DFT results

HSE06 gives orthorhombic Ba₃MgO₄ (barium magnesium oxide) (Pmmm) a calculated VBM–CBM gap of 3.03 eV.

GAM gives a (100)-oriented surface of tetragonal AuAg₈ intermetallic (I4/mmm) (8.6 Å thick) a calculated VBM–CBM gap of 0.00 eV.

DD-r2SCANH with spin-orbit coupling predicts that InSnSbO6 (P42nm) has a calculated VBM–CBM gap of 3.75 eV.

HSE06 predicts that monoclinic MnZr₂Se₄ (manganese zirconium selenide) (C2/m) has a calculated VBM–CBM gap of 0.00 eV.

HSE06 predicts that a random substitutional alloy of ZnₓGe₁₋ₓTe (x = 0.857) (F-43m) has a calculated VBM–CBM gap of 1.79 eV.

r2SCAN gives monoclinic Ba₂N₂O₁₁Ti₆ (C2/m) a calculated VBM–CBM gap of 1.94 eV.

r2SCAN gives orthorhombic AsFNbO₇Ta (Amm2) (using the TaNbSbO₇F cell parameters) a calculated VBM–CBM gap of 0.00 eV.

r2SCAN gives orthorhombic MgZr₃As₄ (magnesium zirconium arsenide) (Cmmm) a calculated VBM–CBM gap of 0.00 eV.

LDA (VWN) predicts that trigonal Au₂In₃ intermetallic (P-3m1) has a calculated VBM–CBM gap of 0.00 eV.

r2SCAN predicts that TiCu7Al5 (Imm2) has a calculated VBM–CBM gap of 0.00 eV.

PBEsol predicts that rhombohedral KLuTe₂ (potassium lutetium telluride) (R-3m) has a calculated VBM–CBM gap of 1.14 eV.

DD-r2SCANH with spin-orbit coupling gives orthorhombic K₃Si₂Te₈TlZn₂ (P222) a calculated VBM–CBM gap of 2.08 eV.

HSE06 gives orthorhombic Ra₃USe₇ (radium uranium selenide) (Imm2) a calculated VBM–CBM gap of 1.80 eV.

GW (G0W0 from r2SCAN) gives monoclinic Pb₃ZrTi₂O₉ (lead zirconium titanium oxide) (Cm) a calculated VBM–CBM gap of 3.83 eV.

r2SCAN gives orthorhombic CaNiSn intermetallic (Pnma) a calculated VBM–CBM gap of 0.00 eV.

HSE06 gives Ba5SrZrO8 (Immm) a calculated VBM–CBM gap of 4.07 eV.

r2SCAN gives monoclinic Al₂AsIn₂N₃ (Pm) (biaxial ε∥ = -3%, (001) plane) a calculated VBM–CBM gap of 0.00 eV.

r2SCAN gives Mg8Ni5PdCu2 (P2/m) a calculated VBM–CBM gap of 0.00 eV.

HSE06 predicts that LiLa2FeO6 (R-3) (remark: not the ground state; doubtful: two programs disagree under PBEsol) has a calculated VBM–CBM gap of 2.66 eV.

r2SCAN+rVV10 predicts that cubic Cs₂YInI₆ (cesium yttrium indium iodide) (Fm-3m) has a calculated VBM–CBM gap of 2.49 eV.

r2SCAN+rVV10 predicts that tetragonal Mo₂FeB₂ (molybdenum iron boride) (P4/mbm) has a calculated VBM–CBM gap of 0.00 eV.

HSE06 gives monoclinic Ag₄CO₆Si (Pm) a calculated VBM–CBM gap of 1.33 eV.

r2SCAN gives monoclinic EuO₁₆Pt₂S₄ (C2/m) a calculated VBM–CBM gap of 0.00 eV.

r2SCAN+rVV10 predicts that rhombohedral FHXe (R3m) has a calculated VBM–CBM gap of 4.11 eV.

PBEsol predicts that tetragonal AgIn₂PS₂ (I-4m2) (remark: doubtful: the gap is so narrow that the bands may be crossed or inverted) has a calculated VBM–CBM gap of 0.10 eV.

r2SCAN predicts that rhombohedral NiPd₂Pt₂ intermetallic (R-3m) has a calculated VBM–CBM gap of 0.00 eV.

r2SCAN gives monoclinic LaPd₃Zn₉ intermetallic (C2/m) a calculated VBM–CBM gap of 0.00 eV.

HSE06 gives tetragonal FS₂SnSr (P4/nmm) a calculated VBM–CBM gap of 0.00 eV.

evGW@r2SCAN predicts that orthorhombic BaTi₂O₅ (barium titanium oxide) (Pnma) (biaxial ε∥ = +1.5%, (100) plane) has a calculated VBM–CBM gap of 5.53 eV. Experimentally, BaTi2O5 (C2) has an optical gap of 3.4 eV (roughly, at an unstated temperature, from the optical absorption edge, on a single crystal).

HSE06 predicts that tetragonal PPd₂SiSr (I4mm) (using the SrPd₂GeP cell parameters) has a calculated VBM–CBM gap of 0.00 eV.

HSE06 predicts that monoclinic ScMo₂O₆ (scandium molybdenum oxide) (P2₁) has a calculated VBM–CBM gap of 0.97 eV.

PBEsol+SOC predicts that hexagonal TiRhGa intermetallic (P6₃/mmc) has a calculated VBM–CBM gap of 0.00 eV.